DFT results

crystal & space group & system & theory & remark & result & measured \\
\hline
ZrS2 & #186 & - & HSE06+D3 & - & lattice constant a 3.663 Å; lattice constant c 12.13 Å; density 3.661 g/cm³; mean distance to the nearest neighbour 2.556 Å; shortest distance from Zr to its first shell of neighbours 2.556 Å; longest distance from Zr to its first shell of neighbours 2.556 Å & ZrS2 (hexagonal, P-3m1): density = 3.82 g/cm³ (298 K) \\
ScHfPt6 & #123 & - & r²SCAN & - & lattice constant a 3.994 Å; lattice constant c 7.977 Å & - \\
AgTaCl6 & #148 & - & HSE06 & - & lattice constant a 6.498 Å; lattice constant c 17.61 Å; density 3.881 g/cm³; mean distance to the nearest neighbour 2.410 Å; shortest distance from Cl to its first shell of neighbours 2.355 Å; longest distance from Cl to its first shell of neighbours 2.355 Å & - \\
SrIrGe3 & #107 & +0.75% uniaxial strain parallel to [110] & r²SCAN & - & lattice constant a 4.493 Å; lattice constant c 10.08 Å; density 8.122 g/cm³; mean distance to the nearest neighbour 2.608 Å; shortest distance from Sr to its first shell of neighbours 3.284 Å; longest distance from Sr to its first shell of neighbours 3.533 Å & - \\
InTe & #225 & - & r²SCAN & - & lattice constant a 6.230 Å; density 6.659 g/cm³; mean distance to the nearest neighbour 3.115 Å; mean distance from Te to its 6 nearest neighbours 3.115 Å & a = 6.18 Å (cubic rocksalt, 300 K, powder X-ray diffraction); InTe (I4/mcm): density = 6.29 g/cm³ (298 K) \\
Ca2Cu2AsSb & #187 & - & r²SCAN & - & lattice constant a 4.310 Å; lattice constant c 8.102 Å; density 5.147 g/cm³; mean distance to the nearest neighbour 2.711 Å & - \\
dittmarite-type KH2MnPO5 & - & - & r²SCAN & not the ground state & lattice constant a 5.678 Å; lattice constant b 8.312 Å; lattice constant c 4.841 Å; density 3.009 g/cm³; mean distance to the nearest neighbour 1.539 Å; shortest distance between two atoms 0.980 Å & a = 5.677, b = 8.336, c = 4.906 Å (diffraction, on the paper's own axes) \\
MgZn3S2Te2 & #6 & P-on-S substitution (next to 1 Mg and 3 Zn), 1 of 8 replaced & r²SCAN & - & lattice constant a 6.703 Å; lattice constant b 3.999 Å; lattice constant c 7.363 Å; mean distance from the doped site to its 4 nearest neighbours 2.337 Å; change in volume per atom -0.232 % & - \\
FeCo3 & #139 & - & PBEsol & - & lattice constant a 3.489 Å; lattice constant c 13.98 Å & - \\
VAu3 & P4/nmm & - & r²SCAN & - & lattice constant a 3.116 Å; lattice constant c 13.64 Å; density 16.09 g/cm³; mean distance to the nearest neighbour 2.743 Å & - \\
chalcopyrite CdSiAs2 & I-42d & - & r²SCAN & - & lattice constant a 5.920 Å; lattice constant c 10.94 Å; density 5.029 g/cm³; mean distance to the nearest neighbour 2.437 Å; mean distance from Si to its 4 nearest neighbours 2.366 Å & a = 5.884, c = 10.882 Å (chalcopyrite, 298 K), density = 5.12 g/cm³ (chalcopyrite, 298 K, X-ray) \\
Ti3NiS6 & #148 & (0001) in-plane biaxial strain of +0.8% & r²SCAN & - & lattice constant a 5.930 Å; lattice constant c 16.86 Å; density 3.829 g/cm³; mean distance to the nearest neighbour 2.395 Å; shortest distance from S to its first shell of neighbours 2.383 Å; longest distance from S to its first shell of neighbours 2.461 Å & unstrained Ti3NiS6 (R-3): a = 5.88, c = 16.98 Å (diffraction) \\